Co₂MnGa intermetallic (P4/mmm), initial symmetry P4/mmm, configuration 2 / r2SCAN / Hill-averaged Poisson ratio: 0.279 / polycrystalline longitudinal elastic wave velocity vl: 5.880 km s⁻¹ / polycrystalline transverse sound velocity: 3.255 km s⁻¹ / θD^el: 477.9 K [experiment: Co2MnGa (L21 full Heusler, Fm-3m): Debye temperature = 360 K (single crystal, calorimetric, specific heat)]
SrMg₂Pd₂ intermetallic (I4/mmm) / r2SCAN / shear modulus G: 24.3 GPa / E-modulus: 64.3 GPa / Poisson's ratio σ: 0.32 / crystal density: 5.25 g/cm3 / modulus of hydrostatic compression: 60.0 GPa / universal anisotropy index A^U: 0.16
ThRuSi₃ (thorium ruthenium silicide) (I4mm) / r2SCAN / TCR at 300 K: 0.39 % per K / volume resistivity at 77 K: 3.5 μΩ·cm / 8 nm wire resistivity at 300 K along the best of three axes: 38 μΩ·cm / current-weighted electron mean free path at 300 K: 7.7 nm / Drude momentum relaxation time at 300 K: 13 fs / electron thermal conductivity ke at 300 K (WF law): 26 W m-1 K-1
BaGa2 (Fd-3m) / SevenNet-0 (machine-learned potential) / lowest ω_opt(Γ) (< 0 if imaginary): -38.05 cm^-1
C₁₂H₁₈ClIrO (P1̄) / r2SCAN+rVV10 / electric field gradient Vzz at Cl: 21.4 ×10²¹ V/m² / (Vxx − Vyy)/Vzz at the Cl site: 0.05
Rb₃IO₅ (Cmcm) / r2SCAN / electron density-of-states effective mass: 0.61 m_e / effective density of states for electrons at T = 300 K: 1.2e+19 cm^-3 / energy offset of the second conduction band from the first: 0.67 eV / hole effective mass mp*: 14 m_e / mh* (DOS): 11 m_e / effective valence band density of states (300 K): 8.8e+20 cm^-3
Sr₃Ge₂O₇ (P2₁/c) / HSE06 / computed minimum direct band gap: 5.29 eV
BaLa2O4 (Pnma), interstitial O, in the growth that favours it most / r2SCAN with HSE06 band edges (remark: further charges may be stable) / E_f(q = 0, EF = E_VBM): 1.14 eV / E_f(q = -1, EF = E_VBM): 3.22 eV / E_f(q = -2, EF = E_VBM): 5.25 eV
HoCuGe (holmium copper germanide) (P6₃mc) / r2SCAN / shear modulus G: 60.2 GPa / E-modulus: 149 GPa / Poisson's ratio σ: 0.24 / crystal density: 9.05 g/cm3 / modulus of hydrostatic compression: 90.1 GPa / universal anisotropy index A^U: 1.0
NiPdPt₆ intermetallic (P4/mmm) / r2SCAN / E_hull: 0.0 meV/atom / cohesive energy of the solid: 5.42 eV/atom / crystal density: 18.8 g/cm3 / E_form (SOC): -0.061 eV/atom
pseudowollastonite-type barium metagermanate, Geᵢ, defect formation energy minimized over growth conditions / r2SCAN with HSE06 band edges (remark: further charges may be stable) / E_f(q = -2, EF = E_VBM): 12.41 eV / E_f(q = -3, EF = E_VBM): 17.11 eV / E_f(q = -4, EF = E_VBM): 22.77 eV
SrSnP (P4/nmm), electrons / r2SCAN with spin–orbit coupling (remark: The undoped crystal's own electrons and holes change the coefficient by 10 μV/K or more up to 10²¹ per cm³ at 300 K, up to 10²¹ at 600 K and up to 10²¹ at 900 K, and the second set's often at heavier doping and lower temperature too. Those values hang on the overlap, and on giving electrons and holes the same relaxation time. r2SCAN can close a real gap. HSE06 gives these bands no gap) / Seebeck coefficient at 300 K and a carrier concentration of 1e+21 cm⁻³: -2 μV/K
ScNiZn intermetallic (Cmcm) / r2SCAN / reflectivity at 450 nm: 50 % / reflectivity at 550 nm: 49 % / reflectivity at 633 nm: 53 % / reflectivity at 650 nm: 55 %
CdBe₂HgS₄ (cadmium beryllium mercury sulfide) (I4̄2m) / PBEsol / effective mass of electrons: 0.20 m_e
Sc2BiP (R-3m) / r2SCAN / density of states at the Fermi level with spin-orbit coupling: 0.32 per eV per atom
Mg₃Nb₂O₈ (magnesium niobium oxide) (P2/c) / PBE0 / clamped-ion dielectric permittivity ε(∞): 3.68 / wavenumber of the lowest optical phonon at the Γ point: 57 cm^-1 / highest zone-centre phonon wavenumber with the longitudinal-optical (LO) correction: 846 cm^-1
LiVO₂(TeO₃) (P2₁2₁2₁), Li_{Te}, defect formation energy minimized over growth conditions / r2SCAN with HSE06 band edges / formation energy with the Fermi level at midgap: 3.27 eV
Co8Al (I4/mmm) / r2SCAN / density of states at the Fermi level: 0.57 per eV per atom
trirutile LiV₂F₆ / r2SCAN+U / magnetic moment per atom: 0.56 μ_B/atom
SiGe (110) with a CoSi overlayer / r2SCAN / interfacial energy per unit area (γ_int): 1.68 J m-2
Ga3AlAs4 (P21), Cd substituting for Ga (site 3 of 3), 1 in 12 / r2SCAN / energy of substitution: 0.76 eV
rutile titania (P4₂/mnm), Si_{O} / r2SCAN with HSE06 band edges (remark: further charges may be stable) / (+4/+3) thermodynamic transition level above the valence band edge: 3.23 eV / (+4/+3) thermodynamic transition level below the conduction band edge: 0.16 eV
InAlAs₂ (110) with a TiAl overlayer / r2SCAN with HSE06 band edges (remark: this method failed a lab check: a barrier's change between two contacts on one III–V crystal; this method failed a lab check: a barrier's change between two nitrides or other such compounds on Si or Ge) / n-type Schottky barrier: 0.540 eV / p-type Schottky barrier: 0.820 eV
Ba₂Sn₃O₈ (barium tin oxide) (C2/m) / PBE0 / magnetic moment per atom: 0.00 μ_B/atom
MgZn₂Se₃ (magnesium zinc selenide) (P4̄m2) / BEEF-vdW / hole effective mass (harmonic mean over directions): 0.383 m_e
La₃AuZn₂ intermetallic (P4/mmm) / r2SCAN (remark: metallic, and in good metals electrons carry most of the heat) / Pugh ratio (K/G): 2.14 / longitudinal elastic wave velocity (vl): 3.43 km s⁻¹ / sound velocity vT (shear mode): 1.84 km s⁻¹ / average sound velocity: 2.05 km s⁻¹ / Debye temperature θD: 205 K / minimum lattice thermal conductivity: 0.44 W m-1 K-1
La₂O₂(O₂) (C2/m), Hᵢ / HSE06 / (+1/-1) thermodynamic transition level above the valence band edge: 1.75 eV / (+1/-1) thermodynamic transition level below the conduction band edge: 3.53 eV
SrZn₁₁ intermetallic (I4₁/amd) / r2SCAN / atomic volume: 15.9 Å^3/atom [experiment: volume = 16.61 Å³/atom (298 K, diffraction)]
dimolybdenum trisulfide (P2₁/m) / PBE / ΔHf: -0.71 eV/atom [experiment: formation enthalpy = -407 kJ/mol (298 K)]
LiTaOsSi (F-43m) / r2SCAN / cohesive energy with SOC: 5.90 eV/atom
wurtzite aluminium nitride, Ge_{Al}–Nᵢ / HSE06 / μ_spin(q = +2): 2 μ_B / μ_spin(q = +1): 1 μ_B / μ_spin(q = 0): 0 μ_B / μ_spin(q = -2): 0 μ_B
LaPrBr5 (P21/m) / r2SCAN+rVV10 shifted to the HSE06 gap (remark: 4f levels left out) / computed absorption onset energy minus bandgap: 0.18 eV / direct optical absorption onset E_onset at 10 μm⁻¹: 1.51 eV / absorption coefficient at 589 nm from direct transitions: 5.8 per μm / ideal solar cell efficiency for a 0.5 μm thick absorber with direct absorption only: 25.6 %